compound	space group	case	measured	functional	remark	result
Li4RaN2	I41/amd	-	-	r2SCAN	-	energy offset between the first and second valence bands 0.00 eV
ZrAu2PtO5	Pm	-	-	r2SCAN	-	maximum local magnetic moment 0.43 μB; μ0M 0.02 T; abs(P(EF)) 47 %; energy advantage of parallel spin alignment over the best alternative arrangement -9 meV per magnetic atom
NiSr4O6	R-3c	temp. 600 K	-	r²SCAN+U	-	a-axis phonon thermal conductivity κph 2.2 W m-1 K-1; lattice thermal conductivity along the b axis 2.2 W m-1 K-1; lattice part of the thermal conductivity along c 2.6 W m-1 K-1
MoUBaO6	C2/c	-	-	r²SCAN+U	-	Mo 4d electron count per atom (filled states) 3.7; barycentre of the filled part of the Mo 4d band referenced to the valence band edge Ev -3.76 eV; O 2p electron count per atom (filled states) 4.8; barycentre of the filled part of the O 2p band referenced to the valence band edge Ev -3.64 eV
Nb2BS	P6_3/mmc	-	-	r2SCAN	-	atomic volume 14.2 Å^3/atom
Al2Eu3P4	C2/c	-	-	r2SCAN	-	bulk-to-shear modulus ratio 1.62; vl 4.60 km s⁻¹; S-wave velocity VS 2.68 km s⁻¹; average elastic wave velocity vm 2.97 km s⁻¹; Debye temperature θD 308 K; κL,min 0.67 W m-1 K-1
HfO2	Pmn21	-	-	r2SCAN	-	effective mass of electrons 1.20 m_0
W2TaMo3	P2/m	-	-	EAM (force field)	-	VRH shear modulus G 122.9 GPa; VRH-averaged elastic modulus E 320.4 GPa; Poisson's ratio (Hill) 0.303; polycrystalline P-wave velocity 5.500 km s⁻¹; aggregate shear-wave velocity VS 2.924 km s⁻¹; Debye temperature (elastic) 385.2 K
BiSb3Te6	C2/m	C2/m-ordered, unlike-pair fraction 47%	BiSb3Te6 (alloy, R-3m): band gap 0.17 eV (FTIR absorption edge)	PBEsol	-	calculated E_gap 0.00 eV
Au3Ca2Si	Pmm2	-	-	r2SCAN	-	Au 5d electron count per atom (filled states) 9.8; centre of gravity of the occupied Au 5d states with respect to the Fermi energy -4.81 eV; Si 3p electron count per atom (filled states) 3.5; centre of gravity of the occupied Si 3p states with respect to the Fermi energy -2.88 eV
AgAl2O(BO3)2	C2	-	-	r2SCAN	has imaginary modes; without LO-TO splitting	highest optical phonon frequency at Γ 1324 cm⁻¹
Al2Cu4La	I4/mmm	-	-	r2SCAN	-	imaginary part of the interband dielectric function at 3 eV 15; imaginary part of the interband dielectric function at 5 eV 7.7
Ag2YSi2	I4/mmm	-	-	LDA	-	calculated E_gap 0.00 eV
CrHg3O2F6	R-3m	-	-	HSE06	-	largest sphere-integrated Cr moment magnitude 1.65 μB
NaTl-type GaLi	-	-	-	r2SCAN	-	400–700 nm absorption cross section per volume of a sphere in water in the small-particle limit 7.9 μm²/μm³; 700–1350 nm absorption cross section per volume of a sphere in water in the small-particle limit 2.7 μm²/μm³
Na2PbBr4	Cmmm	-	-	PET-OMAD-S (machine-learned potential)	-	lowest ω_opt(Γ) (< 0 if imaginary) 29.02 cm⁻¹
ordered Ga0.25Al0.75N	Pm	-	-	a calculation of effective masses (r²SCAN on HSE06's structure, without spin-orbit coupling)	-	abs(Ec↑ − Ec↓) 0.00 eV; vertical energy gap from the conduction band edge to the next band up 2.08 eV; minimum energy spacing between the highest and second-highest valence bands near the band edge 0.00 eV; smallest principal effective mass of holes 1.08 m_0; mh* along the heaviest direction 3.08 m_0; magnitude of the exchange splitting of the valence band edge 0.00 eV
FeCm2SbO7	Imma	-	-	r²SCAN+U	-	Sb 5s electron count per atom (filled states) 0.7; barycentre of the filled part of the Sb 5s band referenced to the valence band edge Ev -8.96 eV; Sb 5p electron count per atom (filled states) 1.1; barycentre of the filled part of the Sb 5p band referenced to the valence band edge Ev -5.75 eV; O 2p electron count per atom (filled states) 5.0; barycentre of the filled part of the O 2p band referenced to the valence band edge Ev -3.37 eV
Rh4Mg4Y3	Immm	-	-	r2SCAN	-	energy width ΔE of the hyperbolic window 0.00 eV; average interband contribution to Im(ε) in the 800–2500 nm range 44
AlPdYb	Pnma	-	-	r2SCAN	-	shear modulus μ 32.2 GPa; Young modulus 86.2 GPa; Poisson ratio 0.34; density 8.65 g cm⁻³; B 87.8 GPa; elastic anisotropy (universal index) 0.54
In4PdIrSr2	Amm2	-	-	r2SCAN	-	Re(ε) at 633 nm -3.2; imaginary part of the dielectric function at 633 nm 13
ordered Ta0.5Nb0.5S2	Pm	-	-	r²SCAN+rVV10	-	stiffness coefficient c11 197 GPa; stiffness coefficient c12 62.9 GPa; stiffness coefficient c13 7.8 GPa; stiffness coefficient c22 203 GPa; stiffness coefficient c23 7.2 GPa; stiffness coefficient c33 46.7 GPa
Ti5ZnSb2	I4/mcm	(101) surface, 6.9 Å film	-	LDA	-	calculated E_gap 0.00 eV
AuAg	R-3m	-	-	r²SCAN+rVV10	-	total magnetic moment per atom 0.00 Bohr magnetons per atom
SnAg2SrSe3S	P1	-	-	HSE06	-	calculated minimum vertical gap between the valence and conduction bands 1.21 eV; bandgap calculated with spin–orbit coupling (SOC) 0.72 eV; calculated smallest same-k valence-to-conduction gap with SOC 1.21 eV
CuC4N2H4Cl2	C2/m	temp. 300 K	-	r²SCAN+rVV10	-	phonon frequency at which cumulative κ_lat reaches 50% of the total 60 cm⁻¹; phonon frequency at which cumulative κ_lat reaches 90% of the total 227 cm⁻¹
Fe2Mo3O12	P-1	-	-	r²SCAN+U	-	effective mass of electrons 37.00 m_0
BaIrSi2	R-3m	-	-	r2SCAN	-	imaginary part of the interband dielectric function at 0.5 eV 46; imaginary part of the interband dielectric function at 0.75 eV 33; imaginary part of the interband dielectric function at 1 eV 30; imaginary part of the interband dielectric function at 1.25 eV 20; imaginary part of the interband dielectric function at 1.5 eV 11; imaginary part of the interband dielectric function at 2 eV 6.8
Sn3PtPd4Sr2	P-4m2	-	-	HSE06	-	calculated E_gap 0.00 eV
Pt3TeSe3	R3m	spin-orbit: if heavy	-	the bands' velocities (r²SCAN, with PBEsol's spin-orbit correction)	-	r2SCAN plasma energy including any spin-orbit correction 3.44 eV
BeCd3Se2Te2	Pmm2	-	-	SevenNet-l3i5 (machine-learned potential)	-	VRH shear modulus G 15.04 GPa; VRH-averaged elastic modulus E 40.32 GPa; Poisson's ratio (Hill) 0.341; polycrystalline P-wave velocity 3.413 km s⁻¹; aggregate shear-wave velocity VS 1.677 km s⁻¹; Debye temperature (elastic) 181.5 K
AlGa5InSb7	R3m	-	-	PET-OMat-S+D3(BJ) (machine-learned potential)	-	atomic volume 29.7 Å^3/atom